## ScTi5N6 in C2/m, at 4 GPa
PBEsol+DMFT results
γ_el: 12.07 mJ/(mol K²)

## Sr2RhO4 in I4/mmm, j: 0.2, double counting: following, bands: pbesol, kelvin: 600
PBEsol+DMFT at 600 K with J = 0.2 eV, paramagnetic results
theoretical paramagnetic-phase band gap from dynamical mean-field theory: 0.0 eV
DFT+DMFT mass enhancement factor: 1.46
Sommerfeld parameter γ per f.u. in dynamical mean-field theory (DMFT): 18.1 mJ/(mol K²)
largest PM-state long-lived site magnetic moment along one axis calculated with DMFT: 0.35 μB
maximum instantaneous local moment along a single axis (DMFT): 1.31 μB
experiment: Sr2RhO4 (I41/acd): Sommerfeld coefficient 17.71 mJ/(mol K²) (from 1.5 to 7 K, from the heat capacity, on a single crystal)

## HfNbPd in P4/nmm
r²SCAN results
energy above the ground-state hull: 15 meV/atom
cohesive energy per atom: 6.07 eV/atom
DOS at the Fermi level: 0.72 per eV per atom
bare Sommerfeld coefficient: 5.10 mJ/(mol K²)
ρ_calc: 11.55 g/cc
SOC-corrected formation energy: -0.444 eV/atom

## Ni3Cu2Zn2 in C2/m
r²SCAN results
energy above the ground-state hull: 53 meV/atom
cohesive energy per atom: 3.62 eV/atom
DOS at the Fermi level: 0.59 per eV per atom
bare Sommerfeld coefficient: 9.73 mJ/(mol K²)
ρ_calc: 9.02 g/cc

## Ni3Tl2Se2 in R-3m
PBEsol+DMFT results
γ_el: 18.634 mJ/(mol K²)

## Hf3SnO8 in P1
r2SCAN, quasi-harmonic to first order, at constant pressure, with the electrons' part, if any results
C_P (r²SCAN, T = 300 K): 228 J/(mol K)

## CaPtSi in Pnma
r²SCAN results
energy above the ground-state hull: 61 meV/atom
cohesive energy per atom: 5.15 eV/atom
DOS at the Fermi level: 0.44 per eV per atom
bare Sommerfeld coefficient: 3.12 mJ/(mol K²)
ρ_calc: 7.82 g/cc
SOC-corrected formation energy: -0.998 eV/atom

## Ca3RuInP4 in Cmc21
PET-MAD, harmonic, on a structure that the potential relaxed and DFT didn't results
first phononic band gap edge ratio from a machine-learned interatomic potential (upper/lower, 1 when there is no gap): 1.06
ZPE (MLIP): 37.5 meV/atom
vibrational entropy at 298 K from a machine-learning potential: 267.3 J/(mol K)

## GdPt2In in P63/mmc
r²SCAN results
energy above the ground-state hull: 0.0 meV/atom
cohesive energy per atom: 5.48 eV/atom
DOS at the Fermi level: 0.48 per eV per atom
bare Sommerfeld coefficient: 4.48 mJ/(mol K²)
ρ_calc: 13.41 g/cc
SOC-corrected formation energy: -0.997 eV/atom

## CdAlSbS in R3m
r2SCAN+rVV10 results
vibrational contribution to the entropy at 50 K: 21.6 J/(mol K)
vibrational contribution to the entropy at 100 K: 52.8 J/(mol K)
vibrational contribution to the entropy at 200 K: 102.4 J/(mol K)
vibrational contribution to the entropy at 298 K: 137.2 J/(mol K)
vibrational contribution to the entropy at 600 K: 203.6 J/(mol K)
vibrational contribution to the entropy at 1000 K: 254.0 J/(mol K)

## TiWS2Te2 in P-6m2
PBEsol+DMFT results
γ_el: 7.338 mJ/(mol K²)

## Sc2RhB6 in Pbam
r²SCAN results
energy above the ground-state hull: 0.0 meV/atom
cohesive energy per atom: 6.41 eV/atom
DOS at the Fermi level: 0.30 per eV per atom
bare Sommerfeld coefficient: 6.48 mJ/(mol K²)
ρ_calc: 4.98 g/cc

## Ni2GaP, (010) slab, ca. 8 Å thick, in the ordered crystal's own setting, outermost P sites occupied by As
PBEsol+DMFT results
γ_el: 5.100 mJ/(mol K²)

## ScZr2ZnO in P4/mmm
r²SCAN results
energy above the ground-state hull: 135 meV/atom
cohesive energy per atom: 5.24 eV/atom
DOS at the Fermi level: 0.59 per eV per atom
bare Sommerfeld coefficient: 6.90 mJ/(mol K²)
ρ_calc: 6.08 g/cc

## Ca2CI in P2/m
r2SCAN+rVV10 results
energy above the ground-state hull: 64 meV/atom
cohesive energy per atom: 4.15 eV/atom
DOS at the Fermi level: 0.47 per eV per atom
bare Sommerfeld coefficient: 4.48 mJ/(mol K²)
ρ_calc: 3.39 g/cc
SOC-corrected formation energy: -0.745 eV/atom

## WC-type niobium mononitride (NbN)
r²SCAN results
standard entropy at 298.15 K: 28.22 J/(mol K)
experiment: NbN (phase not stated): standard entropy 8.25 cal/(mol K) (298 K)

## CuS3O9 in Cc
r²SCAN results
Cv (T = 50 K): 57 J/(mol K)
Cv (T = 100 K): 113 J/(mol K)
Cv (T = 200 K): 176 J/(mol K)
Cv (T = 298 K): 214 J/(mol K)
Cv (T = 600 K): 277 J/(mol K)
Cv (T = 1000 K): 304 J/(mol K)

## Ti3Ta2Nb2 in C2/m
r²SCAN results
energy above the ground-state hull: 60 meV/atom
cohesive energy per atom: 6.06 eV/atom
DOS at the Fermi level: 1.54 per eV per atom
bare Sommerfeld coefficient: 25.41 mJ/(mol K²)
ρ_calc: 9.30 g/cc
SOC-corrected formation energy: 0.053 eV/atom

## Zr2Fe2RhPdAl2 in P-4m2, using the Ti2Fe2RhPdAl2 cell parameters
PBEsol+DMFT results
γ_el: 11.568 mJ/(mol K²)

## Sc4Bi3Sb in P2/c
r2SCAN+rVV10 results
energy above the ground-state hull: 7 meV/atom
cohesive energy per atom: 4.34 eV/atom
DOS at the Fermi level: 0.15 per eV per atom
bare Sommerfeld coefficient: 2.88 mJ/(mol K²)
ρ_calc: 7.31 g/cc
SOC-corrected formation energy: -0.911 eV/atom

## Ba2MnRuO6 in I4/mmm
r2SCAN+U results
energy above the ground-state hull: 12 meV/atom
DOS at the Fermi level: 0.05 per eV per atom
bare Sommerfeld coefficient: 1.3 mJ/(mol K²)
ρ_calc: 6.74 g/cc

## melt-quenched amorphous C0.58H0.42 (2.461 g/cm3)
r2SCAN+rVV10 results
remark: a learned potential made the glass; the glass is under strong stress
phonon contribution to the entropy at room temperature: 0.398 k_B per atom
zero-point energy: 244 meV/atom

## CdZn3O4 in P3m1
r2SCAN, harmonic, at constant volume results
r2SCAN harmonic phonon heat capacity at 298 K: 163.2 J/(mol K)

## Cd2SeTe in P3m1
GGA-PBEsol results
standard entropy at 298.15 K: 182.92 J/(mol K)

## Sr3AgF7 in Cmcm
r²SCAN results
vibrational contribution to the entropy at 50 K: 40 J/(mol K)
vibrational contribution to the entropy at 100 K: 113 J/(mol K)
vibrational contribution to the entropy at 200 K: 246 J/(mol K)
vibrational contribution to the entropy at 298 K: 343 J/(mol K)
vibrational contribution to the entropy at 600 K: 526 J/(mol K)
vibrational contribution to the entropy at 1000 K: 663 J/(mol K)

## Ba3Ca2Au4Zn2 in P-3m1
r²SCAN results
energy above the ground-state hull: 61 meV/atom
cohesive energy per atom: 3.06 eV/atom
DOS at the Fermi level: 0.54 per eV per atom
bare Sommerfeld coefficient: 13.9 mJ/(mol K²)
ρ_calc: 7.02 g/cc
SOC-corrected formation energy: -0.619 eV/atom

## RhPdPt6 in P4/mmm
r²SCAN results
energy above the ground-state hull: 0.0 meV/atom
cohesive energy per atom: 5.49 eV/atom
DOS at the Fermi level: 1.17 per eV per atom
bare Sommerfeld coefficient: 22.00 mJ/(mol K²)
ρ_calc: 18.96 g/cc
SOC-corrected formation energy: -0.032 eV/atom

## YMn2Ga2C in P4/mmm, uniaxial strain ε = -2% along [100]
PBEsol+DMFT results
γ_el: 48.798 mJ/(mol K²)

## cesium hexafluoroarsenate (CsAsF6) in R-3
r²SCAN results
Cv (T = 50 K): 60.0 J/(mol K)
Cv (T = 100 K): 88.0 J/(mol K)
Cv (T = 200 K): 132.8 J/(mol K)
Cv (T = 298 K): 159.2 J/(mol K)
Cv (T = 600 K): 186.4 J/(mol K)
Cv (T = 1000 K): 194.4 J/(mol K)

## Sr2MnPt7P3 in I-4m2
r²SCAN results
energy above the ground-state hull: 0.0 meV/atom
cohesive energy per atom: 5.29 eV/atom
DOS at the Fermi level: 0.34 per eV per atom
bare Sommerfeld coefficient: 10.5 mJ/(mol K²)
ρ_calc: 12.36 g/cc
SOC-corrected formation energy: -0.895 eV/atom

## Ti3CrAl2 in Cmmm
r2SCAN, harmonic results
harmonic vibrational entropy at 298 K from r2SCAN: 145.2 J/(mol K)
max. phonon frequency at q = 0 (r2SCAN, without NAC): 403 cm^-1
wavenumber of the largest imaginary mode at the r²SCAN level (written as negative, 0 if absent): 0 cm^-1
lowest Γ-point optical phonon frequency (r2SCAN, negative if imaginary): 94 cm^-1
mode-averaged phonon frequency ω_avg from the r2SCAN meta-GGA: 245 cm^-1
zero-point energy (r2SCAN): 45.5 meV/atom

## LiCaVO4 in Cmcm
r²SCAN results
vibrational contribution to the entropy at 50 K: 6.3 J/(mol K)
vibrational contribution to the entropy at 100 K: 28.7 J/(mol K)
vibrational contribution to the entropy at 200 K: 83.3 J/(mol K)
vibrational contribution to the entropy at 298 K: 130.2 J/(mol K)
vibrational contribution to the entropy at 600 K: 232.4 J/(mol K)
vibrational contribution to the entropy at 1000 K: 316.4 J/(mol K)